Calculated properties

Measurements on unstrained C10H10F6IN2P (C2/m) find a volume of 12.15 Å³/atom (100 K, diffraction). When C10H10F6IN2P (C2/m) (-0.5% biaxial strain in the (100) plane) is calculated with r2SCAN+D4, the volume is 11.8 Å³ per atom. We ran HSE on rhombohedral RaBaSe2 (R-3m) (at the lattice parameters of RaSrSe2) and found that its lowest optical phonon at the zone centre (negative if imaginary) is 72.19 cm⁻¹. We ran r²SCAN on monoclinic Cu2ScO4 (C2/c) and found that its shear modulus is 77.0 GPa, its Young's modulus is 203 GPa, its Poisson ratio is 0.32, its density is 5.67 g/cm³, its hydrostatic bulk modulus is 185 GPa and its universal anisotropy index is 0.54. When orthorhombic BaCuMgTe3 (Cmcm) is calculated with r2SCAN+rVV10, the unscreened plasma energy of free electrons is 2.08 eV, the least unscreened plasma energy over polarisations is 1.53 eV, the lowest plasmon is 13.33 eV, the sunlight absorbed by an opaque piece is 72 %, the daylight through a 10 nm film is 87 % and the width of hyperbolic range is 0.00 eV. In the lab, AgCl (Fm-3m) shows a surface ionisation energy of 6 eV (photoemission threshold). We ran HSE on the rock-salt AgCl (100) surface (AgCl termination above AgCl, from the bulk band edges) and found that its surface ionization energy is 6.36 eV. When trigonal Sc2Pd3Zn (P-3m1) is calculated with r²SCAN, the elastic constant (C11) is 182 GPa, the elastic constant (C12) is 109 GPa, the elastic constant (C13) is 92.7 GPa, the elastic constant (C33) is 201 GPa, the elastic constant (C44) is 14.9 GPa and the elastic constant (C14) is 7.9 GPa. We ran r²SCAN on monoclinic LiGdP4O12 (C2/c) (temp. 600 K) and found that its lattice thermal conductivity is 1.7 W/(m K), its isotopically pure lattice thermal conductivity is 1.7 W/(m K), its lattice thermal conductivity in 100 nm grains is 1.5 W/(m K), its lattice thermal diffusivity is 0.61 mm²/s, its isochoric heat capacity is 2.81 MJ/(m³ K) and its heat capacity weighted anharmonic linewidth percent of frequency is 3.9. When a VGe2/Ge (110) Schottky contact is calculated with r²SCAN, the interface energy is 0.906 J/m².